DFT results

Crystal  Symmetry  Case  experiment  Theory  Remark  Result
LiRhTeO6  P-31c  -  -  r2SCAN meta-GGA  -  E_above_hull 99 meV/atom; cohesive energy Ec 4.01 eV/atom; DOS at EF 0.14 per eV per atom; bare electronic specific heat coefficient γ 3.06 mJ/(mol K²); calculated density 5.35 g/cc; formation energy with SOC -1.075 eV/atom
PtNi2Cu3  R-3m, rhombohedral  -  -  PBEsol+DMFT  -  Sommerfeld parameter γ 29.544 mJ/(mol K²)
Pt2AuGa  P4/mmm  -  -  r2SCAN meta-GGA  -  E_above_hull 46 meV/atom; cohesive energy Ec 4.79 eV/atom; DOS at EF 0.23 per eV per atom; bare electronic specific heat coefficient γ 2.16 mJ/(mol K²); calculated density 17.62 g/cc; formation energy with SOC -0.356 eV/atom
Na2Ni2NpTe4  C2/m, monoclinic  -  -  r2SCAN+rVV10  -  E_above_hull 110 meV/atom; cohesive energy Ec 3.74 eV/atom; DOS at EF 0.45 per eV per atom; bare electronic specific heat coefficient γ 9.45 mJ/(mol K²); calculated density 6.36 g/cc; formation energy with SOC -0.720 eV/atom
Sc4Zr9Zn11  Cmmm, orthorhombic  -  -  r2SCAN meta-GGA  -  E_above_hull 82 meV/atom; cohesive energy Ec 3.72 eV/atom; DOS at EF 0.57 per eV per atom; bare electronic specific heat coefficient γ 32.2 mJ/(mol K²); calculated density 6.31 g/cc
NiPt2  Pnma, orthorhombic  -  -  r2SCAN meta-GGA  -  E_above_hull 24 meV/atom; cohesive energy Ec 5.44 eV/atom; DOS at EF 0.65 per eV per atom; bare electronic specific heat coefficient γ 4.56 mJ/(mol K²); calculated density 17.55 g/cc; formation energy with SOC -0.088 eV/atom
Ni5Ti(PO4)6  R3, rhombohedral  -  -  r2SCAN+U  -  E_above_hull 126 meV/atom; DOS at EF 0.18 per eV per atom; bare electronic specific heat coefficient γ 15.1 mJ/(mol K²); calculated density 3.58 g/cc
BaNiGe3  Fmm2, orthorhombic  -  -  PBEsol+DMFT  -  Sommerfeld parameter γ 4.575 mJ/(mol K²)
V3Cr3B8  Pmm2, orthorhombic  -  -  r2SCAN meta-GGA  -  E_above_hull 4 meV/atom; cohesive energy Ec 5.94 eV/atom; DOS at EF 0.37 per eV per atom; bare electronic specific heat coefficient γ 12.3 mJ/(mol K²); calculated density 5.73 g/cc
Heusler NbCo2Al  -  +0.8% (001) biaxial strain  -  PBEsol+DMFT  -  Sommerfeld parameter γ 28.408 mJ/(mol K²)
Zr2Co3Sn2  R3m, rhombohedral  -  -  r2SCAN meta-GGA  -  E_above_hull 16 meV/atom; cohesive energy Ec 4.99 eV/atom; DOS at EF 0.62 per eV per atom; bare electronic specific heat coefficient γ 10.29 mJ/(mol K²); calculated density 8.37 g/cc; formation energy with SOC -0.408 eV/atom
SrGdFe4C4  P4/mmm, tetragonal  -  -  r2SCAN meta-GGA  -  E_above_hull 151 meV/atom; cohesive energy Ec 5.49 eV/atom; DOS at EF 0.44 per eV per atom; bare electronic specific heat coefficient γ 10.4 mJ/(mol K²); calculated density 7.07 g/cc
Cu3TaSe3S  R3m, rhombohedral  -  -  r2SCAN meta-GGA  -  molar heat capacity at constant volume at 50 K 64.8 J/(mol K); molar heat capacity at constant volume at 100 K 128.0 J/(mol K); molar heat capacity at constant volume at 200 K 174.4 J/(mol K); molar heat capacity at constant volume at 298 K 187.2 J/(mol K); molar heat capacity at constant volume at 600 K 196.0 J/(mol K); molar heat capacity at constant volume at 1000 K 198.4 J/(mol K)
K4BaV2S8  Ibam  -  -  r2SCAN+rVV10  -  lattice vibrational entropy at 50 K 75 J/(mol K); lattice vibrational entropy at 100 K 204 J/(mol K); lattice vibrational entropy at 200 K 396 J/(mol K); lattice vibrational entropy at 298 K 526 J/(mol K); lattice vibrational entropy at 600 K 774 J/(mol K); lattice vibrational entropy at 1000 K 961 J/(mol K)
AlCrO3  R-3  -  -  r2SCAN+U  -  lattice vibrational entropy at 50 K 0.5 J/(mol K); lattice vibrational entropy at 100 K 6.5 J/(mol K); lattice vibrational entropy at 200 K 30.5 J/(mol K); lattice vibrational entropy at 298 K 59.0 J/(mol K); lattice vibrational entropy at 600 K 128.5 J/(mol K); lattice vibrational entropy at 1000 K 187.5 J/(mol K)
Ca2AgGa5  Cmcm  -  -  r2SCAN meta-GGA  -  E_above_hull 51 meV/atom; cohesive energy Ec 3.08 eV/atom; DOS at EF 0.35 per eV per atom; bare electronic specific heat coefficient γ 6.56 mJ/(mol K²); calculated density 5.43 g/cc
Sr2Ag4InAl3  P-4m2, tetragonal  -  -  r2SCAN meta-GGA  -  E_above_hull 72 meV/atom; cohesive energy Ec 3.09 eV/atom; DOS at EF 0.45 per eV per atom; bare electronic specific heat coefficient γ 10.7 mJ/(mol K²); calculated density 5.84 g/cc
V6Mo5Fe  Immm, orthorhombic  -  -  r2SCAN meta-GGA  -  E_above_hull 25 meV/atom; cohesive energy Ec 5.17 eV/atom; DOS at EF 0.60 per eV per atom; bare electronic specific heat coefficient γ 17.0 mJ/(mol K²); calculated density 8.33 g/cc
SrPdCuP2  I-4m2, tetragonal  -  -  r2SCAN meta-GGA  -  E_above_hull 6 meV/atom; cohesive energy Ec 4.09 eV/atom; DOS at EF 0.23 per eV per atom; bare electronic specific heat coefficient γ 2.65 mJ/(mol K²); calculated density 6.20 g/cc
HfNi4Rh  F-43m, cubic  -  -  r2SCAN meta-GGA  -  E_above_hull 11 meV/atom; cohesive energy Ec 5.46 eV/atom; DOS at EF 0.83 per eV per atom; bare electronic specific heat coefficient γ 11.70 mJ/(mol K²); calculated density 11.48 g/cc; formation energy with SOC -0.398 eV/atom
Ti4Mn5Al  P4/m, tetragonal  double counting: fixed, bands: r2scan, kelvin: 600  -  r2SCAN+DMFT at 600 K with a fixed double counting  -  proportion of states on the magnetic ions at the poorer edge of the DMFT band gap, defined as 0 if the gap is absent or set by a broad band 0.00 %; electronic heat capacity coefficient by DMFT 86 mJ/(mol K²)
sulfoapatite Ba10(PO4)6S  -  -  -  r2SCAN meta-GGA  -  lattice vibrational entropy at 50 K 127 J/(mol K); lattice vibrational entropy at 100 K 353 J/(mol K); lattice vibrational entropy at 200 K 722 J/(mol K); lattice vibrational entropy at 298 K 992 J/(mol K); lattice vibrational entropy at 600 K 1578 J/(mol K); lattice vibrational entropy at 1000 K 2066 J/(mol K)
Pd2Al3  -  -  -  r2SCAN meta-GGA  -  relative formation volume 2.44 %; formation enthalpy -390.5 kJ/mol; energy relative to competing phases -20.5 kJ/mol; E-modulus 189 GPa; inverse volume compressibility 141 GPa; G 74 GPa
Ca2Ir3PtSn4  P-4m2, tetragonal  -  -  r2SCAN meta-GGA  -  E_above_hull 75 meV/atom; cohesive energy Ec 4.98 eV/atom; DOS at EF 0.55 per eV per atom; bare electronic specific heat coefficient γ 12.8 mJ/(mol K²); calculated density 10.25 g/cc; formation energy with SOC -0.535 eV/atom
ThCr2Si2-type BaCo2As2  -  -  band gap = 0 eV (a metal, no gap), Sommerfeld coefficient = 44.4 mJ/(mol K²) (below 10 K, by relaxation calorimetry, on a single crystal)  PBEsol+DMFT at 600 K with a fixed double counting, paramagnetic  -  band gap of the paramagnetic state from DMFT 0.0 eV; m*/m_DFT from DMFT 1.51; DMFT electronic specific heat coefficient per formula unit 26.3 mJ/(mol K²); largest DMFT instantaneous local moment m_inst along the spin quantisation axis 1.46 μB; largest long-lived local moment along one axis in paramagnetic DMFT 0.33 μB
CaZn6Ga2  P4/mmm, tetragonal  -  -  r2SCAN meta-GGA  -  E_above_hull 67 meV/atom; cohesive energy Ec 2.04 eV/atom; DOS at EF 0.24 per eV per atom; bare electronic specific heat coefficient γ 5.22 mJ/(mol K²); calculated density 6.32 g/cc
AuSn:Pt (1 Pt_Au per 10 Au sites)  -  -  -  r2SCAN meta-GGA  -  relative formation volume 1.10 %; formation enthalpy -0.2367 eV/atom; energy relative to competing phases 0.0037 eV/atom
amorphous Si79H21 at 2.191 g/cm³  -  -  -  r2SCAN+rVV10  a learned potential made the glass  S_vib at room temperature 2.12 k_B per atom; vibrational zero-point energy 90.5 meV/atom
TaPdAl  I4mm, tetragonal  -  -  r2SCAN meta-GGA  -  E_above_hull 64 meV/atom; cohesive energy Ec 5.77 eV/atom; DOS at EF 0.35 per eV per atom; bare electronic specific heat coefficient γ 2.52 mJ/(mol K²); calculated density 11.29 g/cc; formation energy with SOC -0.553 eV/atom
TiPdZn  P63/mmc, hexagonal  -  -  r2SCAN meta-GGA  -  E_above_hull 0.0 meV/atom; cohesive energy Ec 3.94 eV/atom; DOS at EF 0.46 per eV per atom; bare electronic specific heat coefficient γ 3.27 mJ/(mol K²); calculated density 8.25 g/cc
TiCoAl2  Cmcm, orthorhombic  -  -  r2SCAN meta-GGA  -  E_above_hull 103 meV/atom; cohesive energy Ec 4.57 eV/atom; DOS at EF 0.53 per eV per atom; bare electronic specific heat coefficient γ 5.00 mJ/(mol K²); calculated density 4.68 g/cc
Sc2Ni2Sn3  Cmcm, orthorhombic  -  -  r2SCAN meta-GGA  -  E_above_hull 84 meV/atom; cohesive energy Ec 4.35 eV/atom; DOS at EF 0.51 per eV per atom; bare electronic specific heat coefficient γ 8.33 mJ/(mol K²); calculated density 6.88 g/cc; formation energy with SOC -0.470 eV/atom